Reported measurements

formula	unit-cell volume (experimental) [Å³]
TlSe (TlSe type, I4/mcm, 16 atoms per cell, normal conditions)	450
H4C5N2O2 (Pnma, Z = 4, 150 K, diffraction)	525
Cs2ZrBr6 (K2PtCl6 type, Fm-3m, 36 atoms per cell)	1300
CsCu4S3 (P4/mmm, Z = 1, X-ray diffraction)	153